Formula	Space group	Theory	Volume [Å³/atom]	observed
Ba2RhCu	P63/mmc	r2SCAN+rVV10	34	-
tetragonal thallium monoselenide	-	r2SCAN+rVV10	28	volume = 28.02 Å³/atom (diffraction)
TaMo6	I4/mmm	r2SCAN meta-GGA	16	-
full-Heusler Ni2HfSn	-	r2SCAN+D4	15	volume = 15.19 Å³/atom (diffraction)
V2MnFe	P4/mmm	r2SCAN meta-GGA	13	-
AgNi2AlO4	I-42m	DFT (PBEsol)	11	-
CaSc2Cu3	P4/mmm	r2SCAN meta-GGA	18	-
Lu5YN4	R-3m	DFT (PBEsol)	16	-